Simulation summary

Calculations on Ba₃Br₅Cl (C2/c, No. 15) with r2SCAN+rVV10 yield a V/N of 36.7 Å^3/atom.
Calculations on GdTlPo2 (R-3m) with r2SCAN+rVV10 yield a V/N of 36.6 Å^3/atom.
With DFT-PBEsol, we obtain for PbZrO₃ (Imma, No. 74) a V/N of 13.9 Å^3/atom. Experiment gives PbZrO3 (Pbam) a volume of 14.27 Å³/atom (100 K, diffraction).
Calculations on BaGeV₂O₈ (P3̄m1, No. 164) with DFT-r2SCAN yield a V/N of 15.1 Å^3/atom.
With r2SCAN+rVV10+SOC, we obtain for IrRhIn₂ (P4/mmm, No. 123) a V/N of 16.4 Å^3/atom.
With DFT-r2SCAN, we obtain for LiCaMgSiN3 (C2/m) a V/N of 11.6 Å^3/atom.
With r2SCANh, we obtain for In₃₂BP₃₁ (P4̄3m, No. 215) a V/N of 25.3 Å^3/atom.
With DFT-r2SCAN, we obtain for Sc₄MgHfOs₄ (P4/m, No. 83) a V/N of 18.3 Å^3/atom.
With DFT-r2SCAN, we obtain for CsVP₂S₇ (C2, No. 5) a V/N of 26.1 Å^3/atom. Experimentally, it has a volume of 24.78 Å³/atom (293 K, diffraction).
Calculations on BaCaMgGa (F4̄3m, No. 216) with DFT-r2SCAN yield a V/N of 32.1 Å^3/atom.
With r2SCAN+rVV10, we obtain for ErSiO (R3̄m, No. 166) a V/N of 16.5 Å^3/atom.
Calculations on PdAuAg₂Sn₆ (P2, No. 3) (+1.6% uniaxial strain along [100]) with DFT-r2SCAN yield a V/N of 23.5 Å^3/atom.
With r2SCAN+rVV10, we obtain for C₆H₁₂O₂ (P1̄, No. 2) a V/N of 8.1 Å^3/atom. In the lab, it shows a volume of 8.85 Å³/atom (150 K, diffraction).
Calculations on BaSrFe₂O₆ (P4/mmm, No. 123) with r2SCAN+U yield a V/N of 11.9 Å^3/atom.
With PET-OMat-S (machine-learned potential), we obtain for InGaAl₅P₇ (R3m, No. 160) (+2% biaxial strain in the (0001) plane) a V/N of 22.3 Å^3/atom.
Calculations on AlGa5N5As (P3m1) with rev-vdW-DF2 yield a V/N of 13.1 Å^3/atom.
Calculations on K₃NaSn (I4̄3m, No. 217) with DFT-r2SCAN yield a V/N of 56.5 Å^3/atom.
Calculations on PuPd₅ (Cmmm, No. 65) with DFT-r2SCAN yield a V/N of 16.6 Å^3/atom.
Calculations on Ag2Ni3(HPO4)(PO4)2 (Ima2) with r2SCAN+U yield a V/N of 10.9 Å^3/atom. In the lab, it shows a volume of 10.77 Å³/atom (296 K, diffraction).
With DFT-r2SCAN, we obtain for Y₈Ni₂Pd (C2/m, No. 12) a V/N of 25.5 Å^3/atom.
Calculations on Ti₈Cu₃Zn (P4/mmm, No. 123) with DFT-r2SCAN yield a V/N of 15.4 Å^3/atom.
With DFT-r2SCAN, we obtain for Hf₅Si₃N (P6₃/mcm, No. 193) a V/N of 16.1 Å^3/atom.
Calculations on NaSr₂AcSe₄ (P2/m, No. 10) with MACE-MPA-0 (machine-learned potential) yield a V/N of 31.0 Å^3/atom.
With DFT-r2SCAN, we obtain for CoPdBe (I4mm, No. 107) a V/N of 11.2 Å^3/atom.